First-principles data

## monoclinic ReH2Br6 (space group P21/c, No. 14)
r²SCAN+rVV10 results
absolute value of eQV_zz/h at the hydrogen nucleus: 0.032 MHz
highest pure quadrupole resonance frequency of hydrogen: 0.024 MHz

## tetragonal Mo2VO6 (space group P42/mnm, No. 136)
r2SCAN results
density ρ: 5.89 g/cm3
signed distance to the hull of all other phases (positive above): 29 meV per atom
atomisation energy per atom: 5.93 eV atom⁻¹
N(E_F): 0.31 per eV per atom

## hexagonal SrLiAs (space group P-6m2, No. 187), (11-22)-oriented surface
r²SCAN+rVV10 results
surface energy: 0.79 J/m²

## monoclinic HfTl2I2Br4 (space group C2/m, No. 12)
r²SCAN+rVV10 results
electron occupation of the 4p subshell per bromine atom: 5.3
centroid of the occupied Br 4p PDOS (E_VBM = 0): -1.89 eV

## hexagonal SiC (space group P63mc, No. 186), P diffusing interstitially, 4H, -1 charge state
HSE06 results
2D migration barrier in the (0 0 1) plane: 1.40 eV

## monoclinic C6H4BrNO3 (space group P21/c, No. 14)
r²SCAN+rVV10 results
VB1–VB2 splitting: 0.00 eV

## monoclinic MnPb2TlCl8 (space group P2/m, No. 10)
r²SCAN+U+rVV10 shifted to the HSE06 gap results
computed absorption onset relative to the band gap: 0.31 eV
absorption threshold for vertical transitions at α = 10 μm⁻¹: 0.95 eV
direct contribution to the absorption coefficient at 589 nm: 4.8 per μm
ideal PCE at 0.5 μm absorber thickness (direct transitions only): 12.3 %

## tetragonal CdSnP2 (110) on tetragonal InGaP2 (100) [zincblende (110)]
r²SCAN+rVV10 results
remark: not checked against measurements
band offset VBM(CdSnP2) − VBM(InGaP2): 0.02 eV
band offset CBM(CdSnP2) − CBM(InGaP2): -0.53 eV

## tetragonal Cu8Sc (space group I4/mmm, No. 139)
r2SCAN results
3d-projected local density of states at the Fermi level per eV per scandium atom: 0.75
3d-projected local density of states at the Fermi level per eV per copper atom: 0.095

## P63/m Ba4Ta2O9(0001) on Pmn21 Cu3PSe4(110)
r²SCAN+rVV10 with HSE06 band edges results
band offset VBM(Ba4Ta2O9) − VBM(Cu3PSe4): -1.83 eV
band offset CBM(Ba4Ta2O9) − CBM(Cu3PSe4): 2.70 eV

## BaAg2TeSe4 (space group I222)
r²SCAN+rVV10 results
reflectivity at 450 nm: 31 %
reflectivity at 550 nm: 32 %
reflectivity at 633 nm: 38 %
reflectivity at 650 nm: 39 %

## monoclinic AcCN2I (space group P21/m, No. 11)
r2SCAN results
electron effective mass m_n* (density of states): 1.8 m0
effective density of states at the conduction band edge at 300 K: 5.8e+19 cm^-3
E_CB2 − E_CB1: 0.50 eV
hole effective mass m_h*: 0.94 m0
density of states effective mass of holes: 1.8 m0
VB effective density of states at 300 K: 5.9e+19 cm^-3

## tetragonal Ir9FeW2 (space group P4/mmm, No. 123)
r2SCAN results
density of states at the Fermi energy including spin-orbit interaction: 0.38 per eV per atom
spin-orbit-corrected cohesive energy E_coh: 6.73 eV atom⁻¹

## chalcopyrite AgAlSe2 (space group I-42d), -0.8% uniaxial strain along [110]
r²SCAN0 results
computed band gap: 3.29 eV
lab value: unstrained AgAlSe2 (I-42d): band gap = 2.55 eV

## monoclinic AgYbBaS3 (space group C2/m, No. 12)
r2SCAN results
formation energy from the elements: -1.75 eV atom⁻¹

## tetragonal In2Ba4Te2S5 (space group P4/mbm, No. 127)
r²SCAN+rVV10 results
average phonon frequency of the Ba atoms: 85 1/cm
average phonon frequency of the In atoms: 127 1/cm
average phonon frequency of the Te atoms: 96 1/cm
average phonon frequency of the S atoms: 200 1/cm